DFT results

According to DFT-r2SCAN, Pd<sub>2</sub>CuAu (P4/mmm) has a N(E<sub>F</sub>) with SOC of 0.52 per eV per atom.
According to DFT-HSE06, Ni<sub>2</sub>GeO<sub>4</sub> (Fd-3m) (pressure: 7.5 GPa) has a magnetic moment of 0.6 μB/atom.
At the DFT-r2SCAN level, LiGaW<sub>2</sub>O<sub>8</sub> (P2/c) shows an electronic band gap at the r2SCAN level without SOC of 3.63 eV.
According to DFT-r2SCAN, Sr<sub>3</sub>Ag<sub>4</sub>Ge<sub>4</sub> (Immm) has a small-sphere absorption in water over the 400–700 nm range of 21 μm²/μm³ and a small-sphere absorption in water over the 700–1350 nm range of 12 μm²/μm³.
At the r2SCAN+rVV10 level, C<sub>16</sub>H<sub>20</sub>Cl<sub>2</sub>FeMnN<sub>6</sub>O<sub>2</sub> (P-1) shows a CBM effective mass of 2.10 m0.
At the DFT-r2SCAN level, NiPdAl<sub>2</sub> (P4/mmm) shows a mean Bader basin volume V<sub>Bader</sub> of Ni of 18.2 Å3, a mean Bader basin volume V<sub>Bader</sub> of Pd of 21.0 Å3 and a mean Bader basin volume V<sub>Bader</sub> of Al of 6.3 Å3.
According to DFT-HSE06, HfCo4Ge6 (I-42m) (remark: doubtful: it includes the strain energy of another functional's geometry) has a formation energy from the elements of -0.1 eV per atom.
According to DFT-r2SCAN, La<sub>2</sub>Rh<sub>4</sub>GaGe<sub>3</sub> (P-4m2) has an interband ε<sub>2</sub> at 3 eV of 12 and an interband ε<sub>2</sub> at 5 eV of 7.9.
At the DFT-r2SCAN level, VPdB (Cmcm) shows a hyperbolic bandwidth of 0.00 eV and an average interband dielectric loss factor ε″ over the 800–2500 nm band of 36.
According to DFT-r2SCAN, Fe<sub>2</sub>Pd<sub>4</sub>Cu<sub>3</sub> (C2/m) has a partial DOS of Fe 3d states at E<sub>F</sub> per eV and Fe atom of 0.73, a partial DOS of Pd 4d states at E<sub>F</sub> per eV and Pd atom of 0.22 and a partial DOS of Cu 3d states at E<sub>F</sub> per eV and Cu atom of 0.11.
According to r2SCAN with HSE06 band edges, O vacancy in K3Cd2SbO6 (C2/m) (site 4i at 0.27 0 0.69) (remark: further charges may be stable) has a zero-phonon line energy E<sub>ZPL</sub> for capture of a hole by the defect with charge +1 of 1.91 eV, a Franck–Condon relaxation energy on hole trapping by the +1 charge state of 1.07 eV, a mean phonon energy ħω for hole capture at q = +1 of 44 meV, a lower limit on the Huang–Rhys factor for hole capture by a center of charge +1 of 24.3, a classical nonradiative hole-trapping barrier (defect charge +1 before capture) of 0.16 eV and an E<sub>em</sub> (radiative h⁺ capture, initial charge +1) of 0.84 eV.
At the DFT-r2SCAN level, PuTc2Ge2C (P4/mmm) shows a R(450 nm) of 46 %, a R(550 nm) of 51 %, a R(633 nm) of 51 % and a R(650 nm) of 51 %.
At the r2SCAN+rVV10 level, amorphous 93ZrO<sub>2</sub>-7Y<sub>2</sub>O<sub>3</sub> (mol%) (remark: a learned potential made the glass) shows a Cahill-Pohl lower limit to the thermal conductivity at 300 K of 1.1 W m⁻¹ K⁻¹, a Cahill–Pohl κ<sub>min</sub>(T → ∞) of 1.3 W m⁻¹ K⁻¹, a longitudinal sound velocity v<sub>l</sub> of 5.93 km/s and a transverse sound speed c<sub>T</sub> of 3.08 km/s.
According to HSE06+D3, orthorhombic LiInS<sub>2</sub> has a calculated electronic band gap of 3.5 eV. In the lab, it shows a band gap of 3.56 eV (298 K).
At the DFT-r2SCAN level, Sc<sub>5</sub>Ni<sub>4</sub>Rh (P4/mmm) shows a partial DOS of Sc 3d states at E<sub>F</sub> per eV and Sc atom of 0.46, a partial DOS of Ni 3d states at E<sub>F</sub> per eV and Ni atom of 0.43 and a partial DOS of Rh 4d states at E<sub>F</sub> per eV and Rh atom of 0.21.
At the r2SCAN shifted to the HSE06 gap level, Ag<sub>4</sub>Bi<sub>2</sub>O<sub>5</sub> (Pnna) shows a static refractive index n(0) of 2.45, an ε<sub>∞</sub> of 5.99, a refractive index n (λ = 589 nm) of 2.61, a birefringence Δn at long wavelengths of 0.057, a Δn at 589 nm of 0.073 and an Abbe number of 11.
At the DFT-r2SCAN level, Gd<sub>3</sub>BiO<sub>3</sub> (C2/m) shows a shortest Gd–O bond length of 2.24 Å and a shortest Gd–Bi bond length of 3.25 Å.
According to r2SCAN+rVV10, Cs<sub>3</sub>At<sub>2</sub>Br (P-3m1) has a formation energy from the elements of -1.7 eV per atom.
According to DFT-HSE06, O vacancy in Sr2TiO(PO4)2 (Cc) (site 4a at 0.0 0.21 0.0) (remark: further charges may be stable) has a (+/2+) charge transition level above the VBM of 3.60 eV and a (+/2+) charge transition level below the CBM of 0.94 eV.
According to r2SCAN+rVV10 with HSE06 band edges, an oxygen substitutional on sulfur (O<sub>S</sub>) in Ge<sub>2</sub>S<sub>3</sub> (Pnma) (4c site at fractional coordinates (0.27, 0.25, 0.71), growth optimized for forming this defect) has an energy of formation for net charge 0 with the electron chemical potential at the VBM of 0.62 eV.
At the DFT-r2SCAN level, Ba2UBe2P4 (C2/m) shows an absolute value of the nuclear quadrupole coupling constant of beryllium of 0.119 MHz and a highest-frequency Be NQR line of 0.066 MHz.
At the DFT-HSE06 level, U(BH<sub>4</sub>)<sub>4</sub> (Cmcm) shows a calculated smallest direct gap of 3.07 eV.
According to r2SCAN+rVV10, TaSeS (R3m) has a K<sub>0</sub> of 50 GPa.
At the DFT-HSE06 level, V<sub>2</sub>O(PO<sub>4</sub>) (I4<sub>1</sub>/amd) shows a calculated electronic band gap of 0.0 eV. As measured, V2O(PO4) (C2/c) has a band gap of 0.48 eV (thermal activation of resistivity).